With r²SCAN+rVV10, we obtain for HfO2(010) (Pbca) with an YRh2(100) overlayer (remark: this method failed a lab check: work of separation) a separation work of 2.61 J/m^2.

Calculations on ZrGe2 on 6H-SiC(0001) with DFT-r2SCAN yield an areal energy density of the interface of 1.60 J/m^2.

Calculations on a lanthanum-for-mercury substitution in AgHg2AlTe4 in I-42m with DD-RSH-CAM yield a (+1/0) charge transition level above the VBM of 1.21 eV and a donor ionization energy (+1/0) of 0.00 eV.

With r²SCANh, we obtain for Ca7NiMo8O32 in P1 (remark: the magnetic order is undecided) a net spin moment of 0.04 Bohr magnetons per atom.

With DFT-HSE06, we obtain for a fluorine-for-oxygen substitution in Ga4SnO7 in Pmn21 (site 4b, x/a = 0.14, y/b = 0.18, z/c = 0.65) a (+1/-1) charge transition level above the VBM of 2.73 eV and a (+1/-1) charge transition level below the CBM of 1.18 eV.

Calculations on mobile electrons in orthorhombic silver(I) nitrate with r²SCAN + spin-orbit coupling yield a Seebeck coefficient (1e+18 cm⁻³ doping, 900 K) of -728 uV/K, a Seebeck coefficient (1e+19 cm⁻³ doping, 900 K) of -530 uV/K, a Seebeck coefficient (1e+20 cm⁻³ doping, 900 K) of -334 uV/K and a Seebeck coefficient (1e+21 cm⁻³ doping, 900 K) of -157 uV/K.

Calculations on Ta2Nb2CN in P-3m1 with r²SCAN+SOC yield an average volume per atom of 13.7 Å3/atom.

Calculations on half-Heusler yttrium platinum antimonide with revPBE yield a theoretical band gap Eg of 0.00 eV. Experimentally, it has a band gap of 0.16 eV (high-temperature resistivity).

With DFT-r2SCAN, we obtain for MgPdAg2 in P4/mmm (remark: metallic, and in good metals electrons carry most of the heat) a ratio of bulk to shear moduli (K/G) of 2.51, a longitudinal wave speed cL of 4.34 km/s, a transverse sound velocity of 2.22 km/s, a vm of 2.48 km/s, a ΘD of 291 K and a minimum lattice thermal conductivity of 0.76 W/m·K.

Calculations on Lu2MgS4 in Fd-3m with DFT-r2SCAN yield a bulk elastic modulus of 70 GPa.

Calculations on Ca2IrAuC in P4/mmm with DFT-r2SCAN yield a D(EF) of 0.29 per eV per atom.

With DFT-r2SCAN, we obtain for MgPt2Zn in P4/mmm a ΔHf of -0.79 eV per atom.